zinc-blende GaAs (space group F-43m) | r²SCAN (remark: without LO-TO splitting) | maximum zone-center phonon frequency (no LO-TO splitting): 265 1/cm [experiment: highest zone-centre phonon 267.5 cm⁻¹ (zone-centre TO phonon)]
tetragonal potassium manganese chloride (space group P4/mbm) | r2SCAN+U (remark: without LO-TO splitting) | maximum zone-center phonon frequency (no LO-TO splitting): 270 1/cm